CuLi<sub>3</sub>Se<sub>2</sub> in Ibam, No. 72 by r2SCAN => distance to the next valence band 0.17 eV
PrP3O9 in C2221 by r2SCAN (remark: signs depend on the cell's orientation) => electrons' part of the Pockels coefficient (r63) -0.22 pm/V, electrons' part of the Pockels coefficient (r41) -0.23 pm/V, electrons' part of the Pockels coefficient (r52) -0.23 pm/V
V<sub>4</sub>TaHf in F-43m, No. 216 by r2SCAN (remark: without LO-TO splitting) => highest zone-center phonon 300 cm-1
cubic LaTe (100) on top of monoclinic MgWO<sub>4</sub> (11-1) by r2SCAN+rVV10 (remark: this method failed a lab check: work of separation) => work of separation 1.21 J/m²
AuCu<sub>3</sub>La<sub>3</sub> in Imm2, No. 44 by r2SCAN => states at Fermi level with spin-orbit coupling 0.74 per eV per atom
BiCeNa<sub>2</sub>Se<sub>4</sub> in P2/m, No. 10 by r2SCAN+rVV10 => electrons per atom (filled shells, Se 4p) 4.8, band centre from the valence band top (filled shells, Se 4p) -2.86 eV
Ca<sub>2</sub>Ba<sub>2</sub>O<sub>2</sub>SeTe in P3m1, No. 156 by optB88-vdW (remark: doubtful: it includes the strain energy of another functional's geometry) => formation energy -2.39 eV/atom
barium hexafluoroplumbate(IV) in R-3m, No. 166, oxygen substituting for fluorine, 8.33% O doping by SCAN => net spin moment of the cell 1 μB, largest spin moment on one atom 0.790 μB
Sn<sub>3</sub>InZn<sub>4</sub>Ba<sub>2</sub> in P-4m2, No. 115 by r2SCAN => field gradient Vzz (Ba) 4.12 ×10²¹ V/m², field gradient's asymmetry (Ba) 0.39, quadrupole coupling size (Ba) 23.5 MHz, highest NQR line (Ba) 12.0 MHz, field gradient Vzz (In) -15.0 ×10²¹ V/m², field gradient's asymmetry (In) 0.00
Ni<sub>2</sub>FeMgC in P4/mmm, No. 123 by PBEsol => elastic constant C13 92.13 GPa, elastic constant C33 444.9 GPa, elastic constant C44 99.26 GPa, largest spin moment on one atom 0.351 μB, Poisson's ratio (Hill average) 0.278, longitudinal speed of sound in a polycrystal 7.126 km/s
AlNi<sub>4</sub>Zr<sub>2</sub>Si<sub>3</sub> in P-4m2, No. 115 by r2SCAN => quadrupole coupling size (Al) 4.10 MHz, highest NQR line (Al) 1.23 MHz
HfO2 in Pca21, Zr migration by the interstitial mechanism, polar orthorhombic, charge +2, unpaired electrons: 2 by r2SCAN (remark: The search reached its limit of time before it had tried every likely hop, so a lower path is likelier than usual; r2SCAN's barrier changed by +0.51 eV from the smaller supercell to the larger, so it may not be converged in the cell's size; If the spin changes on the way, to 0 unpaired electrons, the barrier in r2SCAN could be as low as 2.00 eV; If the spin changes on the way, to 0 unpaired electrons, the barrier in HSE06 could be as low as 2.05 eV) => migration barrier (within the (0 1 0) plane) 2.70 eV
ZnCu<sub>4</sub>La<sub>5</sub> in P4/mmm, No. 123 by r2SCAN => unscreened plasma energy of free electrons 4.74 eV, least unscreened plasma energy over polarisations 4.32 eV, lowest plasmon 11.45 eV, plasmonic quality −ε1/ε2 at 633 nm 0.13, sunlight absorbed by an opaque piece 40 %, daylight through a 10 nm film 27 %
La<sub>2</sub>SiO<sub>4</sub>Se in Pbcm, No. 57, zirconium substituting for lanthanum, 4d site at (0.38, 0.54, 0.25) by r2SCAN with HSE06 band edges => zero phonon line (hole capture at charge 0) 2.01 eV, relaxation energy (hole capture at charge 0) 0.72 eV, mean phonon energy (hole capture at charge 0) 46 meV, lower bound on the Huang Rhys factor (hole capture at charge 0) 15.7, classical barrier to nonradiative capture (hole capture at charge 0) 0.57 eV, emission peak if radiative (hole capture at charge 0) 1.28 eV
spinel magnesium scandium sulfide by HSE06 => calculated band gap 2.63 eV [measured: band gap = 3.0 eV (powder, 300 K, optical)]
caesium tetrafluoroaluminate in P-62m, No. 189 by GW (G0W0 from r2SCAN) => calculated band gap 11.87 eV
PuSc<sub>2</sub>FeO<sub>8</sub> in Cmmm, No. 65 by r2SCAN+U => volume 12.1 Å³/atom
ordered Ga<sub>0.25</sub>Al<sub>0.75</sub>N in Pm, No. 6, iron substituting for aluminum by r2SCAN, against HSE06's band edges => defect's donor level, below the conduction-band bottom 4.09 eV, defect's acceptor level, above the valence-band top 3.57 eV, defect's deepest level, from the nearer band edge 1.36 eV, peak of the defect's emission 2.99 eV, defect's classical barrier to capture 3.89 eV
ordered Ba<sub>0.75</sub>Sr<sub>0.25</sub>O in Cmmm, No. 65 by r2SCAN with HSE06 band edges => p type limit above valence band 0.26 eV, n type limit below conduction band -0.33 eV
β-GaS in P63/mmc, N on S's site by r2SCAN+rVV10 with HSE06 band edges => zero phonon line (electron capture at charge 0) 1.71 eV, relaxation energy (electron capture at charge 0) 0.25 eV, mean phonon energy (electron capture at charge 0) 33 meV, lower bound on the Huang Rhys factor (electron capture at charge 0) 7.6, classical barrier to nonradiative capture (electron capture at charge 0) 2.15 eV, emission peak if radiative (electron capture at charge 0) 1.46 eV
Co<sub>3</sub>Y<sub>2</sub>Ge<sub>4</sub> in Cmce, No. 64 by r2SCAN => mean Bader basin volume (Y) 14.4 Å³, mean Bader basin volume (Co) 13.8 Å³, mean Bader basin volume (Ge) 18.3 Å³
HgAsP in R3m, No. 160 by r2SCAN+rVV10 => shear modulus 15.6 GPa, Young's modulus 39.8 GPa, Poisson ratio 0.28, density 6.87 g/cm³, hydrostatic bulk modulus 24.3 GPa, universal anisotropy index 7.5
CoBi<sub>3</sub>O<sub>7</sub> in Ama2, No. 40 by r2SCAN+U => gap slope with pressure 13.5 meV/GPa, calculated gap slope with log volume -1.67 eV, calculated least direct gap slope with log volume -1.67 eV, hydrostatic bulk modulus 123 GPa
Al2SiTe in I-42d, at 300 K by r2SCAN+rVV10 => lattice thermal conductivity (a) 17 W/(m K), lattice thermal conductivity (b) 17 W/(m K), lattice thermal conductivity (c) 15 W/(m K)